Computed values

We ran r²SCAN+rVV10 on Pb2PdCl6 (P21/c) and found that its shear modulus is 12.4 GPa, its Young's modulus is 32.8 GPa, its Poisson ratio is 0.33, its density is 5.39 g/cm³, its hydrostatic bulk modulus is 30.6 GPa and its universal anisotropy index is 1.5.

When Ba<sub>3</sub>Bi<sub>3</sub>Pt<sub>2</sub> (Cmcm) is calculated with r²SCAN+rVV10, the electrons per atom (filled shells, Bi 6p) is 4.0 and the band centre from the Fermi level (filled shells, Bi 6p) is -2.39 eV.

When Rb<sub>3</sub>NpO<sub>4</sub>(OH)<sub>2</sub>·3H<sub>2</sub>O (C2/c) is calculated with DFT (r2SCAN) (remark: without LO-TO splitting), the highest zone-center phonon frequency is 3649 cm-1.

We ran DFT (r2SCAN) on Si<sub>2</sub>Te<sub>2</sub>Ti<sub>5</sub> (Cmce) and found that its volume is 17.6 Å³/atom.

We ran r²SCAN+rVV10 shifted to the HSE06 gap on Cl<sub>6</sub>LiPbRb (P312) and found that its refractive index at 589 nm (across c) is 1.88 and its refractive index at 589 nm (along c) is 1.81.

When 1T-NbS<sub>2</sub> (P-3m1) (+2.4% uniaxial strain along [1-100], other dimensions held) is calculated with rev-vdW-DF2, the density of states within about 0.2 eV of the Fermi level is 0.621 states/eV per atom, the mean Fermi velocity is 4.354 10⁵ m/s, the energy relative to the unstrained cell is 4.893 meV/atom and the uniaxial stress, positive in tension is 3.575 GPa.

When mobile electrons in LaO<sub>4</sub>Ta (I4<sub>1</sub>/a) is calculated with r²SCAN+SOC, the Seebeck coefficient at 600 K (doping 1e+18 per cm³) is -802 μV/K, the Seebeck coefficient at 600 K (doping 1e+19 per cm³) is -603 μV/K, the Seebeck coefficient at 600 K (doping 1e+20 per cm³) is -405 μV/K and the Seebeck coefficient at 600 K (doping 1e+21 per cm³) is -205 μV/K.

When C<sub>6</sub>H<sub>5</sub>N<sub>3</sub> (P2<sub>1</sub>/m) is calculated with r²SCAN+rVV10, the elastic constant (C46) is -3.7 GPa.

When Ba<sub>2</sub>CuInO<sub>3</sub>S (P4/nmm) is calculated with hybrid DFT (HSE06), the theoretical band gap is 1.73 eV.

We ran r²SCAN+rVV10 with HSE06 band edges on a tellurium self-interstitial (Te<sub>i</sub>) in zinc-blende MgTe (in the growth that favours it most) (remark: further charges may be stable) and found that its formation energy with Fermi level in mid gap is 1.57 eV.

When CaGe<sub>3</sub>Ni<sub>5</sub> (P4/mbm) is calculated with DFT (r2SCAN), the states at the Fermi level per eV per atom of its element (Ca 3d) is 0.20, the states at the Fermi level per eV per atom of its element (Ni 3d) is 0.50, the states at the Fermi level per eV per atom of its element (Ge 4s) is 0.018 and the states at the Fermi level per eV per atom of its element (Ge 4p) is 0.24.

When Mn<sub>2</sub>Sb<sub>2</sub>Yb (P-3m1) is calculated with r²SCAN+rVV10, the bulk modulus is 51 GPa. As measured, it has a bulk modulus of 42.17 GPa (single crystal, single-crystal XRD in a diamond anvil cell).